Computed values

AgO6PtSb [P-31c, no. 163]
functional: DFT-HSE06
maximum magnitude of the atomic-sphere moment μ(Ag): 0.69 μB
maximum magnitude of the atomic-sphere moment μ(O): 0.14 μB

Fr2CdZn3F12 [R-3m]
functional: DFT-HSE06
maximum magnitude of the atomic-sphere moment μ(Zn): 0.18 μB
maximum magnitude of the atomic-sphere moment μ(F): 0.13 μB

Cl5Li2Ni [Cmcm, no. 63]
functional: DFT-HSE06
maximum magnitude of the atomic-sphere moment μ(Ni): 1.08 μB

Fr2CuF6 [I4/mmm]
functional: DFT-HSE06
maximum magnitude of the atomic-sphere moment μ(Cu): 0.52 μB
maximum magnitude of the atomic-sphere moment μ(F): 0.14 μB

CuNiSe2 [Pc, no. 7]
functional: DFT-HSE06
maximum magnitude of the atomic-sphere moment μ(Ni): 1.23 μB
maximum magnitude of the atomic-sphere moment μ(Cu): 0.13 μB

CrFeO4Zn spinel [Imma, no. 74]
functional: DFT-HSE06
maximum magnitude of the atomic-sphere moment μ(Fe): 4.04 μB
maximum magnitude of the atomic-sphere moment μ(Cr): 2.48 μB
maximum magnitude of the atomic-sphere moment μ(O): 0.20 μB

iron carbonate (FeCO3) [C2/c, no. 15]
functional: DFT-HSE06
maximum magnitude of the atomic-sphere moment μ(Fe): 3.50 μB
experiment: FeCO3 (calcite type, R-3c): ordered moment = 5 μB (for Fe, neutron diffraction)

Ra2MnCmO6 [Fm-3m]
functional: DFT-HSE06
magnitude of the largest Cm magnetic moment within an atomic sphere: 5.91 μB
maximum magnitude of the atomic-sphere moment μ(Mn): 2.94 μB
maximum magnitude of the atomic-sphere moment μ(O): 0.14 μB

Ca2MnO6Sb [P-1, no. 2]
functional: DFT-HSE06
maximum magnitude of the atomic-sphere moment μ(Mn): 3.34 μB

AsCrO6Sc [P42nm, no. 102]
functional: DFT-HSE06
maximum magnitude of the atomic-sphere moment μ(Cr): 1.74 μB

Tl2Co(H2P2O7)2·2H2O [P-1, no. 2]
functional: DFT-HSE06
maximum magnitude of the atomic-sphere moment μ(Co): 2.66 μB

BrCl8K2 [P-1, no. 2]
functional: DFT-HSE06
maximum magnitude of the atomic-sphere moment μ(Br): 0.24 μB
maximum magnitude of the atomic-sphere moment μ(Cl): 0.16 μB

CrF3Ga [P-1, no. 2]
functional: DFT-HSE06
maximum magnitude of the atomic-sphere moment μ(Cr): 2.94 μB

Cr2SiO4 [Fddd]
functional: DFT-HSE06
maximum magnitude of the atomic-sphere moment μ(Cr): 3.02 μB

Ti3NbO8 [Cmc21]
functional: DFT-HSE06
maximum magnitude of the atomic-sphere moment μ(Ti): 0.29 μB

AgBa4BrI2 [P2/m, no. 10]
functional: DFT-HSE06
maximum magnitude of the atomic-sphere moment μ(Ag): 0.13 μB

IrO7Pb3 [Cmcm, no. 63]
functional: DFT-HSE06
maximum magnitude of the atomic-sphere moment μ(Ir): 0.48 μB

CaLa2MnO6 [R-3, no. 148]
functional: DFT-HSE06
maximum magnitude of the atomic-sphere moment μ(Mn): 2.63 μB

CaF6Rb3 [P-1, no. 2]
functional: DFT-HSE06
maximum magnitude of the atomic-sphere moment μ(F): 0.48 μB

FMnO4Tc [C2/m, no. 12]
functional: DFT-HSE06
maximum magnitude of the atomic-sphere moment μ(Mn): 4.09 μB

I4Li2V [Cmmm, no. 65]
functional: DFT-HSE06
maximum magnitude of the atomic-sphere moment μ(V): 2.71 μB

Cu3O16P4Ti [Pm, no. 6]
functional: DFT-HSE06
maximum magnitude of the atomic-sphere moment μ(Cu): 0.76 μB

CuHg2NiF8 [P-1]
functional: DFT-HSE06
maximum magnitude of the atomic-sphere moment μ(Ni): 1.75 μB
maximum magnitude of the atomic-sphere moment μ(Cu): 0.81 μB

CrO6P2 [C2/c, no. 15]
functional: DFT-HSE06
maximum magnitude of the atomic-sphere moment μ(Cr): 3.12 μB

CaNiO3 [R-3c, no. 167]
functional: DFT-HSE06
maximum magnitude of the atomic-sphere moment μ(Ni): 0.77 μB
maximum magnitude of the atomic-sphere moment μ(O): 0.25 μB

Hg2Li3O6Pt [C2/m, no. 12]
functional: DFT-HSE06
maximum magnitude of the atomic-sphere moment μ(Pt): 0.30 μB
maximum magnitude of the atomic-sphere moment μ(O): 0.10 μB

Cs2FI5Pa [I4mm, no. 107]
functional: DFT-HSE06
maximum magnitude of the atomic-sphere moment μ(Pa): 0.76 μB

manganese titanate (MnTiO3) [Cmcm, no. 63]
functional: DFT-HSE06
maximum magnitude of the atomic-sphere moment μ(Mn): 4.01 μB
experiment: MnTiO3 (R-3): ordered moment = 4.55 μB (powder, for Mn, 4.2 K, neutron diffraction)

S3Tl3Yb [P21/m, no. 11]
functional: DFT-HSE06
maximum magnitude of the atomic-sphere moment μ(Yb): 0.97 μB

CoO12S3Ti [Cc, no. 9]
functional: DFT-HSE06
maximum magnitude of the atomic-sphere moment μ(Co): 2.66 μB

Fe9O10 [P-1, no. 2]
functional: DFT-HSE06
maximum magnitude of the atomic-sphere moment μ(Fe): 3.96 μB
maximum magnitude of the atomic-sphere moment μ(O): 0.15 μB

AgCs2F8 [C2/m, no. 12]
functional: DFT-HSE06
maximum magnitude of the atomic-sphere moment μ(F): 0.49 μB